At the r2SCAN+rVV10 level, Ca6Pb2NCl (space group Fm-3m) shows a volume of 26.0 Å³ per atom.
According to HISS, orthorhombic Bi$_2$SeTe$_2$ (space group Immm) has a volume of 34.1 Å³ per atom.
According to r2SCAN, tetragonal GeScSe (space group P4/nmm) has a volume of 19.6 Å³ per atom.
According to AM05, cubic IrSnTa (space group F$\bar{4}$3m) has a volume of 19.5 Å³ per atom.
At the HSE06 level, tetragonal Ag$_2$CdSe$_4$Si (space group I$\bar{4}$2m) shows a volume of 25.9 Å³ per atom.
At the PBEsol level, InGa5As6 (space group P31m) shows a volume of 23.5 Å³ per atom.
According to r2SCAN+rVV10, HfMo2O8 (space group P-3m1) (-3.6% biaxial strain in the (0001) plane) has a volume of 15.6 Å³ per atom.
Experiment gives unstrained C (Fd-3m) a volume of 5.67 Å³/atom (303 K, diffraction). According to AM05, C (space group Fd-3m) (-1.5% uniaxial strain along [110]) has a volume of 5.5 Å³ per atom.